First-principles data

crystal	space group	case	functional	remark	result	experimental value
Ga₃CoSc	Pm3̄m, No. 221	-	r2SCAN meta-GGA	-	reflectance (450 nm) 52 %; reflectance (550 nm) 51 %; reflectance (633 nm) 51 %; reflectance (650 nm) 51 %	-
SrNiAl2	R-3m	Pb substituting for Al, 1 in 16	HSE06 hybrid DFT	-	substitution energy 0.16 eV	-
CaFeNiAs2	I-4m2	Ca 2p core level, reference: calcium, in space group 225	r2SCAN meta-GGA	-	binding energy from the Fermi level 345.93 eV; binding energy shift -0.27 eV; initial state part of the shift -0.69 eV; screening part of the shift 0.42 eV	-
BiPO₄(101̄0) covered by AuZn(110)	-	-	r²SCAN+rVV10	-	shortest distance across 1.89 Å	-
zircon-type LuPO4	I41/amd	at 600 K	r2SCAN meta-GGA	-	lattice thermal conductivity (a) 6.8 W/(m K); lattice thermal conductivity (b) 6.8 W/(m K); lattice thermal conductivity (c) 9.0 W/(m K)	-
V₇Ta₃Si₆	P6̄2m, No. 189	-	r2SCAN meta-GGA	-	magnetisation 0.17 T; spin polarisation at Fermi level 13 %	-
K2Pd3PtSe6	R-3m	-	HSE06 hybrid DFT	-	calculated least direct gap 1.71 eV; calculated band gap with spin-orbit coupling 1.59 eV; calculated least direct gap with spin-orbit coupling 1.59 eV	-
YNbO₄(010) covered by Al(110)	-	-	r²SCAN+rVV10	this method failed a lab check: work of separation	work of separation 0.796 J/m²	-
Zn₂P₂S₆	C2/m, No. 12	-	revPBE+D3	-	lattice constant a 5.887 Å; lattice constant b 10.201 Å; lattice constant c 6.499 Å; cell angle β 107.38 degrees	a = 5.958, b = 10.325, c = 6.765 Å (monoclinic layered, single crystal, single-crystal XRD, on the paper's own axes)
Ru₃Ta₂Sc	P4/mmm, No. 123	same cell size and shape as LaTa₂Ru₃	r2SCAN meta-GGA	-	resistivity times mean free path, ρλ (along c) 8.979 10⁻¹⁶ Ω m²	-
W₃VTa	Cmcm, No. 63	-	r2SCAN meta-GGA	-	shear modulus 92.0 GPa; Young's modulus 248 GPa; Poisson ratio 0.35; density 16.6 g/cm³; hydrostatic bulk modulus 269 GPa; universal anisotropy index 0.31	-
C6Cl2N4S2	P21/c	at 2 GPa	r²SCAN+D3(BJ)-ATM	-	hole mass (harmonic mean over directions) 3.005 m_e	-
Cu₃As(010) slab	Pmmn, No. 59	-	RPBE	-	adsorption energy of S by RPBE -0.861 eV	-
BaZn₃B₂O₆F₂	P3̄, No. 147	absolute temperature 300 K	r2SCAN meta-GGA	-	frequency below which heat is carried (50%) 56 cm-1; frequency below which heat is carried (90%) 186 cm-1	-
InAsS₄	I4̄, No. 82	-	r²SCAN+rVV10	-	shear modulus 12.1 GPa; Young's modulus 31.0 GPa; Poisson ratio 0.28; density 3.48 g/cm³; hydrostatic bulk modulus 22.2 GPa; universal anisotropy index 2.8	-
PdCuNi₁₀	P6̄m2, No. 187	-	MACE-MPA-0 (machine-learned potential)	-	formation energy 0.06 eV per atom	-
PuCuNaCl₆	P3̄1c, No. 163	-	r²SCAN+U+rVV10	-	band centre from the valence band top (filled shells, Cl 3p) -3.02 eV	-
TiFeRuSi	F-43m	-	r²SCAN shifted to the HSE06 gap	-	direct absorption at 589 nm 8.5 per μm; efficiency of an ideal solar cell 0.5 μm thick by direct absorption 19.7 %	-
Sn₃GeO₅	P2₁, No. 4	p-type transport	HSE06 + SOC	-	Seebeck coefficient at 300 K (doping 1e+18 per cm³) 471 μV/K; Seebeck coefficient at 300 K (doping 1e+19 per cm³) 276 μV/K; Seebeck coefficient at 300 K (doping 1e+20 per cm³) 109 μV/K; Seebeck coefficient at 300 K (doping 1e+21 per cm³) 33 μV/K	-
BiAlMg₆	Amm2, No. 38	-	r2SCAN meta-GGA	-	volume 22.6 Å³ per atom	-
MgNi6Ga8	R-3	neutral Mg-on-Ga antisite (6-fold site), 30-atom cell, from the pure elements	SOGGA	doubtful: it includes the strain energy of another functional's geometry	formation energy 0.75 eV	-
Ca2AcCuS4	Cmcm	-	r²SCAN + SOC	-	valence spin splitting 0.00 meV; valence spin splitting coefficient α 0.00 eV Å; conduction spin splitting 0.00 meV; conduction spin splitting coefficient α 0.00 eV Å	-
MnPS₃	R3̄, No. 148	-	r2SCAN meta-GGA	-	mean spins with what they induce (Mn) 4.94 μB	-
Sc3Pt2Au	P4/mmm	-	DFT (PBEsol)	-	lowest optical phonon at the zone centre (negative if imaginary) 54.42 cm⁻¹	-